Computed values

Calculations on rhombohedral SrTiO3 (strontium titanate) in R3m with GGA-PBEsol yield a highest zone-centre vibration of the computed cell of 831.2 cm⁻¹. With PET-OMAD-S (machine-learned potential), we obtain for Hg4Te3Se in P-43m a highest zone-centre vibration of the computed cell of 148.7 cm⁻¹ and an energy of mixing from HgTe and HgSe in the F-43m structure of 6.637 meV/atom. Calculations on a 2D sheet of ZrF2 (zirconium difluoride) with PET-MAD-S 1.6+D3(BJ) (machine-learned potential) yield a highest zone-centre vibration of the computed cell of 493.5 cm⁻¹. With GGA-PBEsol, we obtain for cubic In1 Nb3 in Fm-3m (remark: doubtful: differences from other cells or methods may come from unequal k-meshes, smearings or other settings) a highest zone-centre vibration of the computed cell of 219.7 cm⁻¹. Calculations on B1 zinc oxide with MACE-MPA-0+D3(BJ) (machine-learned potential) yield a highest zone-centre vibration of the computed cell of 453.7 cm⁻¹. With GGA-PBE, we obtain for luzonite Al0.25Ga0.75As in P-43m a highest zone-centre vibration of the computed cell of 342.7 cm⁻¹ and an energy of mixing from GaAs and AlAs in the F-43m structure of 2.327 meV/atom. With SevenNet-0 (machine-learned potential), we obtain for trigonal LaScO3 (lanthanum scandate) in P3m1 a highest zone-centre vibration of the computed cell of 697.8 cm⁻¹. With GGA-PBEsol, we obtain for tetragonal ordered K0.5Na0.5F in P4/mmm a highest zone-centre vibration of the computed cell of 296.9 cm⁻¹. With LDA, we obtain for rock-salt lithium iodide a highest zone-centre vibration of the computed cell of 185.8 cm⁻¹, a Poisson's ratio (Hill average) of 0.230, a longitudinal speed of sound in a polycrystal of 3.278 km/s, a transverse speed of sound in a polycrystal of 1.942 km/s and an elastic Debye temperature of 220.6 K. Experimentally, it has a Poisson's ratio of 0.262 (NaCl structure, polycrystal, 298 K, Voigt-Reuss-Hill average of single-crystal constants, from single-crystal elastic constants), a longitudinal speed of sound of 2.85 km/s (298 K), a transverse speed of sound of 1.608 km/s (isotropic speed) and a Debye temperature of 200.5 K (calorimetric, low-temperature heat capacity). Calculations on orthorhombic ordered Tl3Ta0.5Nb0.5S2Se2 in Cmm2 with MACE-MPA-0 (machine-learned potential) (remark: doubtful: it relaxed to a cell whose proportions differ from the given one's by over 8%) yield a highest zone-centre vibration of the computed cell of 392.6 cm⁻¹ and an energy of mixing from Tl3NbS2Se2 and Tl3TaS2Se2 in the Fmm2 structure of 0.248 meV/atom. With MACE-MPA-0 (machine-learned potential), we obtain for BaSrCeSnO6 in Pmmm a highest zone-centre vibration of the computed cell of 680.9 cm⁻¹. Calculations on monoclinic Bi1 Br3 Cl9 Cs4 Nb1 in Cm with MACE-MPA-0 (machine-learned potential) (remark: doubtful: it relaxed to a cell whose proportions differ from the given one's by over 8%) yield a highest zone-centre vibration of the computed cell of 335.4 cm⁻¹ and an energy of mixing from Cs4BiNbBr12 and Cs4BiNbCl12 in the R-3m structure of 1.948 meV/atom. Calculations on cubic Li (lithium) in Im-3m with GGA-PBEsol yield a highest zone-centre vibration of the computed cell of 337.1 cm⁻¹ and a Poisson's ratio (Hill average) of 0.365. In the lab, Li (Im-3m) shows a Poisson's ratio of 0.359 (bcc). Calculations on B2 cobalt aluminide with GGA-PBEsol yield a highest zone-centre vibration of the computed cell of 399.9 cm⁻¹, a Poisson's ratio (Hill average) of 0.237, a longitudinal speed of sound in a polycrystal of 7.525 km/s, a transverse speed of sound in a polycrystal of 4.418 km/s and an elastic Debye temperature of 650.9 K. Experiment gives CoAl (Pm-3m) a Debye temperature of 630 K (calorimetric, adiabatic low-temperature calorimetry). Calculations on hexagonal As3 Cs6 Sc1 Se3 Y2 in P-62m with PET-OMAD-S (machine-learned potential) yield a highest zone-centre vibration of the computed cell of 265.0 cm⁻¹ and an energy of mixing from Cs2YAsSe and Cs2ScAsSe in the P-6m2 structure of -1.255 meV/atom. Calculations on cubic ordered Cs0.25Rb1.75O in P-43m with MACE-MPA-0 (machine-learned potential) yield a highest zone-centre vibration of the computed cell of 263.8 cm⁻¹ and an energy of mixing from Rb2O and Cs2O in the Fm-3m structure of 7.922 meV/atom.